{"compound": "Ti2NiRuSb2", "space_group": "I-42d", "method": "HSE06", "calculated band gap [eV]": 0.76}
{"compound": "Rb2ZrCl4Br2", "space_group": "I4/m", "method": "DD-RSH-CAM", "calculated band gap [eV]": 6.62, "measured": "Rb2ZrCl4Br2 (alloy, Fm-3m): optical gap 3.78 eV (optical band gap)"}
{"compound": "CsTaN2", "space_group": "I-42d", "method": "HSE06", "calculated band gap [eV]": 3.23, "measured": "CsTaN2 (Fd-3m): band gap 2.2 eV (powder, diffuse reflectance)"}
{"compound": "PbSn2S5", "space_group": "Pnma", "method": "r2SCAN+rVV10", "calculated band gap [eV]": 0.73}
{"compound": "Y2Sc4P2As3Sb", "space_group": "Cm", "method": "HSE06", "calculated band gap [eV]": 0.00}
{"compound": "RaLaCl4", "space_group": "C2/c", "method": "r2SCAN+rVV10", "calculated band gap [eV]": 0.00}
{"compound": "YBO3 (yttrium borate)", "space_group": "R-3c", "method": "HSE06", "calculated band gap [eV]": 7.05}
{"compound": "LiPb2NpTe4", "space_group": "P2/m", "method": "r2SCAN+rVV10", "calculated band gap [eV]": 0.91}
{"compound": "C18H12CuS12", "space_group": "P-1", "method": "HSE06", "calculated band gap [eV]": 0.26}
{"compound": "Fe3O2(BO3)", "space_group": "P2/m", "method": "r2SCAN+U", "calculated band gap [eV]": 0.71}
{"compound": "K2Co3(P2O7)2·2H2O", "space_group": "P21/c", "method": "HSE06", "calculated band gap [eV]": 4.78}
{"compound": "CaY2Te3", "space_group": "P-3m1", "method": "HSE06", "calculated band gap [eV]": 0.00}